r2SCAN+rVV10 predicts that BaY2Te4 (Cmcm) (at 600 K) has a phonon frequency at which cumulative κ_lat reaches 50% of the total of 45 1/cm and a phonon frequency at which cumulative κ_lat reaches 90% of the total of 117 1/cm.

r2SCAN predicts that Ce1 Mg2 Rh3 (P-3m1, No. 164) has a NN Mg–Rh separation of 2.65 Å and a NN Ce–Rh separation of 2.76 Å.

r2SCAN predicts that O15 P3 Re1 Si2 (P-1, No. 2) has an elastic stiffness C45 of -10.2 GPa, an elastic stiffness C46 of -2.2 GPa and an elastic stiffness C56 of 6.0 GPa.

WC gives N3 Y2 Zr1 (C2/m, No. 12) a mean density of states in a window of roughly ±0.4 eV centred on E_F of 0.197 states/eV per atom.

PBEsol predicts that the (010) surface of Cu1 Ga1 S1 Te1 (Cc, No. 9) (film 8.0 angstroms in thickness) has a surface ionization potential (IP) of 5.2 eV.

r2SCAN+rVV10 predicts that bcc Ta (100) on a tetragonal ZrSiSe (001) substrate has an interface separation energy of 2.00 J/m^2, a smallest cross-interface atomic separation of 2.54 Å and a contact potential difference Φ(film) − Φ(substrate) of -0.82 eV.

r2SCAN gives Al1 La2 O1 Y1 (P4/mmm, No. 123) a shear modulus of 42.1 GPa, a modulus of elasticity of 106 GPa, a lateral contraction ratio ν of 0.26, a density of 5.63 g cm⁻³, a bulk modulus of 73.7 GPa and an A_U of 0.45.

r2SCAN gives Cu4 Ga1 Mg1 (F-43m, No. 216) an avg. Bader charge (Mg) of 1.61 e, an avg. Bader charge (Cu) of -0.39 e and an avg. Bader charge (Ga) of -0.07 e.

r2SCAN+D3(BJ)-ATM predicts that the (11-20) surface of Au6 Ba1 Ge1 (R-3m, No. 166) (film 10.2 angstroms in thickness) has a γ_surf of 1.0 J/m^2.

r2SCAN + SOC gives Co1 Ni5 Pt6 (Cmmm, No. 65) a Co orbital moment for magnetization along the b axis of 0.070 Bohr magnetons.

LDA gives CoPt3 (Pm-3m) (+3.6% shear strain between [110] and [001]) a net magnetic moment μ of 0.6 μB/atom. Measurements on unstrained Co0.25Pt0.75 (Pm-3m) find a saturation moment per atom of 0.7 μB.

r2SCAN + SOC gives C15H16N2O3 (P-1, No. 2) a valence-band spin-splitting energy of 0.00 meV, a valence-band spin-splitting coefficient α of 0.00 eV Å, a conduction-band spin splitting of 0.00 meV and a conduction band spin splitting parameter α_c of 0.00 eV Å.

r2SCAN gives H1 Li2 P1 S4 (P1, No. 1) (-3% uniaxial strain parallel to [100]) a strain energy of 1.362 meV atom⁻¹ and a σ_uniaxial (tensile > 0) of -0.689 GPa.

r2SCAN+U predicts that Ba2 Fe1 O6 Sb1 (Fm-3m, No. 225) (for T = 300 K) has a κ_lat of 7.0 W/m·K, a k_L (no isotope scattering) of 7.1 W/m·K, a lattice contribution to the thermal conductivity with 100 nm grains of 4.7 W/m·K, a phonon thermal diffusivity of 2.8 mm²/s, a heat capacity at constant volume (C_v) of 2.56 MJ/(m³ K) and a heat-capacity-weighted relative anharmonic linewidth (% of phonon frequency) of 2.0.

r2SCAN+rVV10 predicts that defect chalcopyrite CdAl2Se4 (I-4) (at 300 K) has a phonon frequency at which cumulative κ_lat reaches 50% of the total of 32 1/cm and a phonon frequency at which cumulative κ_lat reaches 90% of the total of 70 1/cm.

r2SCAN+U shifted to the HSE06 gap predicts that NaAlVF6 (P-31c) has a lowest photon energy with direct absorption coefficient α_dir ≥ 1 μm⁻¹ of 5.99 eV, a theoretical optical absorption onset relative to E_g of 1.68 eV, a lowest photon energy with direct absorption coefficient α_dir ≥ 10 μm⁻¹ of 9.83 eV, a direct contribution to the absorption coefficient at 589 nm of 0.00 per μm and a photovoltaic efficiency limit of a 0.5 μm film from direct optical transitions of 0.0 %.